Compound & Symmetry & Case & Theory & Result & lab value \\
\hline
europium magnesium antimonide (EuMg$_2$Sb$_2$) & P-3m1 & T/K = 300 & r2SCAN+rVV10 & cubic forces at classical thermal displacements percent of harmonic 20; four phonon percent of heat carrying phonons scattering 14; tunnelling percent of conductivity 1 & - \\
Cu$_3$POSe$_3$ & #8 & substitutional fluorine impurity at the selenium site (F$_\text{Se}$), on the 2a site, fractional coordinates 1.0, 0, 0.36 & r2SCAN with HSE06 band edges & transition level above valence band (+1/-1) 0.40 eV; transition level below conduction band (+1/-1) 0.87 eV & - \\
RbNaS & P4/nmm & - & hybrid DFT (HSE06) & volume 28.0 Å³/atom & volume = 27.78 Å³/atom (diffraction) \\
sodium niobate & #80 & - & DFT (r2SCAN) & electronic permittivity by r2SCAN 3.32 & - \\
WCrSr$_2$O$_6$ & #139 & - & r2SCAN+U & distance to the next valence band of its spin 1.61 eV & - \\
CuBa$_4$LiC$_2$O$_{10}$ & #121 & under uniaxial strain of +1.5% in the [100] direction & DFT-PBEsol & lowest optical phonon at the zone centre (negative if imaginary) 56.14 cm⁻¹ & - \\
Mn2(AsO4)(OH) & Pnnm & - & hybrid DFT (HSE06) & calculated least direct gap 3.16 eV & - \\
Ru$_5$WY$_2$B$_2$ & #127 & - & DFT (r2SCAN) & reflectance (450 nm) 55 %; reflectance (550 nm) 55 %; reflectance (633 nm) 53 %; reflectance (650 nm) 53 % & - \\
Ir$_2$InTe$_3$ & #164 & iridium-193 Mössbauer spectra & r2SCAN+rVV10 & mean isomer shift against Ir metal -0.17 mm/s & - \\
Y6HfS8 & Fm-3m & - & DFT (r2SCAN) & mean Bader basin volume (Y) 15.0 Å³; mean Bader basin volume (Hf) 14.1 Å³; mean Bader basin volume (S) 28.0 Å³ & - \\
zinc gallium telluride & #111 & - & HSE06 + spin-orbit coupling & undoped Seebeck coefficient (a, 600 K) -361 μV/K; undoped Seebeck coefficient (a, 900 K) -259 μV/K; undoped Seebeck coefficient (c, 600 K) -500 μV/K; undoped Seebeck coefficient (c, 900 K) -341 μV/K & - \\
Pt$_4$HfCa$_2$Ge$_3$ & #115 & - & DFT (r2SCAN) & colour CIELAB (L*) 72; colour CIELAB (a*) 0.00; colour CIELAB (b*) -2; colour CIELAB (C*) 2 & - \\